compound; space group; method; computed Eg [eV]; observed
intermetallic YRhZn₄; F-43m; HSE06; 0.47; -
BeGeSb₂; I-42d; PBEsol; 0.00; -
BiAgOS; P4/nmm; HSE06; 1.37; band gap 1.5 eV (tetragonal ZrSiCuAs type, powder, diffuse reflectance UV-Vis)
Cs3AuSi4; Pmmn; HSE06; 1.32; -
Fe₂ZnCuBa₂F₁₄; C2/c; HSE06; 4.57; -
C₂₆H₃₈N₄NiO₄; P-1; HSE06; 3.07; -
strontium platinum boride Sr₃Pt₇B₂; R-3m; r2SCAN; 0.00; -
RbTlPdF3Br; Pm; evGW0@r2SCAN; 4.64; -